compound	space group	system	theory	remark	net moment [μB per atom]	lab value
Ag6PtF12	R-3	-	r²SCAN	-	0.11	-
Ni2CoAl	F-43m	-	r²SCAN	-	0.62	-
(O2)Sb(Cl2)F6	P-1	-	r2SCAN+rVV10	-	0.00	-
Ca3Cu4Si4	Immm	-	r²SCAN	-	0.00	-
Cu2CdSiTeS3	Cm	-	r²SCAN	-	0.00	-
Li3Fe3OF7	Cc	-	r²SCAN	-	0.00	-
delafossite CuFeO2	-	-	RPBE	in its own antiferromagnetic order	0.00	saturation moment per atom = 1.25 μB (delafossite, rhombohedral, powder, in a saturating field, 8 K, pulsed-field magnetization)
HfCoBN	P4/nmm	-	r²SCAN	-	0.00	-
AlS	R3m	-	rev-vdW-DF2	-	0.00	-
BaSrCoNiO6	F-43m	-	GGA-PBEsol	-	0.36	-
YSc2Ag	Immm	-	r²SCAN	-	0.00	-
SnMo2Se5	P21/c	-	r2SCAN+rVV10	-	0.00	-
FeN4	P-1	-3% biaxial strain in the (001) plane	r²SCAN	-	0.00	-
Tl2MgRh3O8	P63/mmc	-	r²SCAN	the magnetic order is undecided	0.00	-
BaCe2CuSe5	I4/mcm	-	r2SCAN+rVV10	-	0.00	-
KAg2MoCl8	P-1	-	r2SCAN+U+rVV10	-	0.08	-